Measured properties

| composition | unit cell volume [Å³], experimental |
|---|---|
| CdAu2F12 (C2/c, 60 atoms per cell, diffraction) | 871.1 |
| Co3O4 (spinel, Fd-3m, Z = 8) | 525.6 |
| La2Fe2O3S2 (tetragonal layered oxychalcogenide, I4/mmm, 18 atoms per cell, 290 K, neutron powder diffraction) | 293 |
| AlP (zincblende, F-43m, 8 atoms per cell) | 161 |
| PW4O14 (P212121, 76 atoms per cell, diffraction) | 1030 |
| P2H9NO8 (P21/c, 80 atoms per cell, diffraction) | 714.6 |
| UCu5 (AuBe5 type, F-43m, 24 atoms per cell) | 347.9 |
| NaClO3 (P213, 20 atoms per cell, single crystal, 298.2 K, X-ray diffraction) | 284.4 |
| Cs2SrN12 (Cmcm, Z = 8, diffraction) | 2176 |
| ThIr3 (rhombohedral PuNi3 type, R-3m, hexagonal axes, Z = 9, 300 K, hexagonal setting, powder XRD) | 652.4 |
| LaNi5 (CaCu5 type, P6/mmm, Z = 1, powder, secondary phase in two-phase alloy, XRD Rietveld refinement) | 87.28 |
| FeTiO3 (E2_2, R-3, hexagonal axes, Z = 6) | 315.5 |
| CdPH6C4N2ClO4 (P-1, Z = 2, 293 K, diffraction) | 427.1 |
| Rb2KMoF6 (Fm-3m, Z = 4, powder, X-ray diffraction) | 707.3 |
| Tl4GeS4 (Cc, 36 atoms per cell, diffraction) | 990.4 |
| CaCu3Ge4O12 (CaCu3Mn4O12 type, Im-3, Z = 2, X-ray diffraction) | 373.6 |
| H3C2OF2 (P21/c, 64 atoms per cell, 200 K, diffraction) | 578.4 |
| SbH13C4SI5N (P212121, Z = 4, 293 K, diffraction) | 1709 |
| Sr2TiO4 (I4/mmm, Z = 2, 295 K, powder XRD) | 189.9 |
| Sr3In11 (Immm, 28 atoms per cell, 170 K, diffraction) | 786.8 |
| PtSn (NiAs type, P63/mmc, 4 atoms per cell) | 79.05 |
| K2MoP2O9 (C2/c, Z = 8, 293 K, diffraction) | 1705 |
| KAlO2 (cubic, high-cristobalite related, Fd-3m, Z = 8) | 454.8 |
| Nd3GaFeSe7 (P63, 24 atoms per cell, X-ray diffraction) | 582.5 |